Calculated properties

Cd₃Pt(OH)₆F₂ [C2/m] by r2SCAN+rVV10 => magnetic moment 0.00 μB/atom
La₄Si₂O₇Se₃ [I4₁/amd], La vacancy, site 16h at 0 0.01 0.33 by r2SCAN with HSE06 band edges (remark: further charges may be stable) => zero phonon line (electron capture at charge -2) 2.28 eV, relaxation energy (electron capture at charge -2) 0.59 eV, mean phonon energy (electron capture at charge -2) 27 meV, lower bound on the Huang Rhys factor (electron capture at charge -2) 21.9, classical barrier to nonradiative capture (electron capture at charge -2) 1.22 eV, emission peak if radiative (electron capture at charge -2) 1.69 eV
InAl2PAs2 [P3m1], +2% uniaxial strain along [0001] by r2SCAN+D3(BJ) => computed smallest direct gap 1.290 eV
zinc-blende beryllium selenide, -2% biaxial strain in the (111) plane by PET-OMat-S+D3(BJ) (machine-learned potential) => volume 16.1 Å³/atom
Cs₂CoPd₂Se₄ [Fmmm] by HSE06 => computed band gap 1.74 eV
CaHfNi10 [Pmmm] by r2SCAN => states at the Fermi level per eV per atom of its element (Ca 3d) 0.16, states at the Fermi level per eV per atom of its element (Hf 5d) 0.39, states at the Fermi level per eV per atom of its element (Ni 3d) 0.72
Al₂Si₄O₁₀(O₂) [P-1] by r2SCAN+rVV10 => lattice thermal conductivity in its best direction at 300 K by the Boltzmann equation in r2SCAN 30.89 W/(m K)
ScRhGa₂ [Cmcm] by r2SCAN => states at the Fermi level 0.57 per eV per atom
MoRh₅ [P-62m] by r2SCAN => elastic constant (C11) 482 GPa, elastic constant (C12) 195 GPa, elastic constant (C13) 183 GPa, elastic constant (C33) 535 GPa, elastic constant (C44) 99.0 GPa
La₂PdAs₂ [P6₃/mmc], +3% biaxial strain in the (0001) plane, other dimensions held by PBEsol => computed band gap 0.00 eV
La₂Mg₄RhAu [Amm2] by r2SCAN => nearest neighbours (La–Rh) 2.61 Å, nearest neighbours (Mg–Rh) 2.77 Å, nearest neighbours (Mg–Au) 2.81 Å, nearest neighbours (La–Au) 3.00 Å
Zr3MnRu2 [P4/mmm] by r2SCAN => electrons per atom (filled shells, Zr 4d) 3.0, band centre from the Fermi level (filled shells, Zr 4d) -2.56 eV, electrons per atom (filled shells, Mn 3d) 5.7, band centre from the Fermi level (filled shells, Mn 3d) -2.39 eV, electrons per atom (filled shells, Ru 4d) 7.4, band centre from the Fermi level (filled shells, Ru 4d) -2.74 eV
GaAlBr4 [Pnna] by r2SCAN+rVV10 => field gradient Vzz (Ga) 0.84 ×10²¹ V/m², field gradient's asymmetry (Ga) 0.15, quadrupole coupling size (Ga) 3.47 MHz, highest NQR line (Ga) 1.74 MHz, field gradient Vzz (Al) -0.54 ×10²¹ V/m², field gradient's asymmetry (Al) 0.26
CsK₂I₃ [Immm] by r2SCAN+rVV10 => energy above hull 30 meV/atom, cohesive energy 2.86 eV/atom, density 3.44 g/cm³, formation energy with spin-orbit coupling -1.686 eV/atom
Ag₆(TeO₆)(O₂) [P-1] by r2SCAN+rVV10 => volume 14.7 Å³/atom
CsZn₂HP₂O₈ [Cmce], hole transport by HSE06 with spin–orbit coupling (remark: The holes are so heavy that they may hop rather than move in bands, which the calculation assumes) => Seebeck coefficient at 900 K (doping 1e+18 per cm³) 833 μV/K, Seebeck coefficient at 900 K (doping 1e+19 per cm³) 635 μV/K, Seebeck coefficient at 900 K (doping 1e+20 per cm³) 436 μV/K, Seebeck coefficient at 900 K (doping 1e+21 per cm³) 237 μV/K
TiVMoMn [P4mm] by r2SCAN => mean Bader basin volume (Ti) 10.9 Å³, mean Bader basin volume (V) 11.8 Å³, mean Bader basin volume (Mo) 19.6 Å³, mean Bader basin volume (Mn) 16.7 Å³
VW₂Al₈ [C2/m] by r2SCAN => field gradient Vzz (V) -4.61 ×10²¹ V/m², field gradient's asymmetry (V) 0.47, quadrupole coupling size (V) 5.79 MHz, highest NQR line (V) 1.21 MHz, field gradient Vzz (W) -19.9 ×10²¹ V/m², field gradient's asymmetry (W) 0.71
C6H4Ag2N8 [Pna21], N vacancy, site 4a at 0.15 0.28 0.47, in equilibrium with the phases into which the crystal would decompose by r2SCAN+rVV10 with HSE06 band edges (remark: further charges may be stable; Its formation energy is below zero at every Fermi level, so either the crystal takes up this defect in bulk, or a competing phase that would limit it isn't listed) => formation energy with Fermi level in mid gap -1.14 eV
trigonal V₆C₅(0001) grown on orthorhombic CaB₂O₄(101) by r2SCAN+rVV10 (remark: this method failed a lab check: work of separation) => work of separation 0.98 J/m²
CsKVBr₆ [Cm] by r2SCAN+U+rVV10 => energy above hull 41 meV/atom, density 4.14 g/cm³
LaTi4N6 [Cmcm] by r2SCAN => unscreened plasma energy of free electrons 2.50 eV, least unscreened plasma energy over polarisations 1.40 eV, lowest plasmon 12.64 eV, sunlight absorbed by an opaque piece 64 %, daylight through a 10 nm film 47 %, width of hyperbolic range 0.34 eV
Ca₃IrO₆ [P2₁/c] by r2SCAN => largest spin moment within a sphere 1.17 μB, best other order less best altermagnet -0.3 meV per magnetic atom
Cu₅Zn [P-62m] by r2SCAN => interband ε2 (3 eV) 6.1, interband ε2 (5 eV) 6.7
PtSnS [Pca2₁] by HSE06 with spin–orbit coupling => undoped Seebeck coefficient (600 K) -303 μV/K, undoped Seebeck coefficient (900 K) -176 μV/K
Ba10Bi3Sb3 [P-62m] by r2SCAN+rVV10 => distance to the next valence band of its spin 0.00 eV
VRuAs [F-43m], conduction electrons by HSE06 with spin–orbit coupling => highest power factor over relaxation time (300 K) 32 ×10¹⁰ W/(m K² s), highest power factor over relaxation time (600 K) 100 ×10¹⁰ W/(m K² s)
ordered Na₀.₅Li₀.₅BC [Pmm2] by WC (remark: doubtful: it includes the strain energy of another functional's geometry) => energy of mixing from NaBC and LiBC in the P-6m2 structure 29.61 meV/atom
Sr₂Ni₃AuSb₄ [P-4m2] by r2SCAN => field gradient Vzz (Sr) 0.89 ×10²¹ V/m², field gradient's asymmetry (Sr) 0.58, quadrupole coupling size (Sr) 6.56 MHz, highest NQR line (Sr) 1.06 MHz
stannite-type copper cadmium tin selenide, -1% uniaxial strain along [100] by SevenNet-l3i5 (machine-learned potential) => volume 25.3 Å³/atom [measured: unstrained Cu2CdSnSe4 (I-42m): volume 24.26 Å³/atom (diffraction)]
zircon lutetium orthovanadate, native vanadium interstitial by r2SCAN with HSE06 band edges => unpaired electrons (charge +5) 0.00, unpaired electrons (charge +4) 1, unpaired electrons (charge +3) 2, unpaired electrons (charge +2) 3, unpaired electrons (charge +1) 2
BaSF [C2/m], (110) surface, top layer Ba, then F, from the bulk band edges by r2SCAN => surface electron affinity 1.11 eV